Simulation summary

Compound & Space group & observed & Theory & Remark & Formation energy [eV per atom] \\
\hline
LiMo$_2$O$_3$(PO$_4$)$_2$ & P2$_1$/m & - & r2SCAN+U & - & -2.26 \\
Ni$_2$MnS$_3$ & Imm2 & - & r²SCAN & - & -0.62 \\
Rb$_3$Na$_3$As$_2$ & R$\bar{3}$m & - & OFR2 & - & -0.36 \\
Na$_2$PdS$_2$ & Cmc2$_1$ & - & r²SCAN & - & -1.00 \\
Sc$_5$Tl$_3$ & P4/mmm & - & RPA@r2SCAN & doubtful: it includes the strain energy of another functional's geometry & -0.23 \\
Sr$_3$CeNp$_2$N$_6$ & C2/m & - & r²SCAN & - & -1.39 \\
CsTlGeTe3 & P-1 & - & r2SCAN+rVV10 & - & -0.52 \\
SmRh$_4$B$_4$ & P4$_2$/nmc & - & r²SCAN & - & -0.63 \\
Mg$_2$ZnCd$_2$S$_2$Te$_3$ & Cm & - & r2SCAN+D3(BJ)-ATM & doubtful: it includes the strain energy of another functional's geometry & -0.87 \\
Y$_7$CoI$_{12}$ & R$\bar{3}$ & - & WC & doubtful: it includes the strain energy of another functional's geometry & -1.43 \\
SrCa$_4$Mg$_2$ & Cmmm & - & r²SCAN & - & 0.03 \\
Y3Ni4Ga4 & Immm & - & r²SCAN & - & -0.60 \\
HfZrCTe & P-6m2 & - & r²SCAN & - & -1.03 \\
MgCr2SnO6 & R3 & - & GGA-PBEsol & - & -2.03 \\
NbP$_3$O$_9$ & Cc & - & r²SCAN & - & -2.31 \\
Au$_4$Ni & I4/mmm & - & r²SCAN & - & 0.04 \\
Rb$_2$LiMnH$_6$ & P$\bar{3}$m1 & - & GGA-PBEsol & - & -0.22 \\
LiBaCuF$_6$ & P312 & - & r²SCAN & - & -2.88 \\
EuAu$_4$Si$_2$ & Cmmm & - & r²SCAN & - & -0.46 \\
K$_4$YAc$_3$O$_8$ & R$\bar{3}$m & - & r²SCAN & - & -2.81 \\
PdSe & P4$_2$/mbc & - & LAK & - & -0.39 \\
Cs$_2$PuTa$_3$O$_{12}$ & R$\bar{3}$m & - & r2SCAN+U & - & -2.86 \\
OsRh$_{31}$Ge$_{16}$ & Pm & - & r²SCAN & - & -0.44 \\
cotunnite-type PbBr$_2$ & Pnma & formation enthalpy = -278.7 kJ/mol (standard enthalpy quoted from a thermochemical table) & optB88-vdW & - & -0.95 \\
CoSi$_4$ & P4/mmm & - & GGA-PBEsol & - & -0.27 \\
TaLi$_5$Zn$_4$ & P4/mmm & - & MACE-MPA-0 (machine-learned potential) & - & -0.02 \\
La$_2$MgFeC & P4/mmm & - & r²SCAN & - & -0.08 \\
Ca2Pb2AsP & P4mm & - & mBEEF & - & -0.77 \\
V$_2$PdGa & P4/mmm & - & PBEsol+SOC & doubtful: it includes the strain energy of another functional's geometry & -0.29 \\
Zr$_2$Si$_2$SeS & P4mm & - & r²SCAN & - & -1.27 \\
BaZn2Si2O7 & Cmcm & - & r2SCAN+rVV10 & - & -2.72 \\
La$_2$OsRhAs$_2$O$_2$ & P$\bar{4}$m2 & - & r²SCAN & - & -2.07 \\